Simulation summary

## γ''-NbNi3 (space group I4/mmm, #139)
PET-OMat-S (machine-learned potential) results
volume: 12.4 Å³ per atom
expt.: volume 12.14 Å³/atom (diffraction)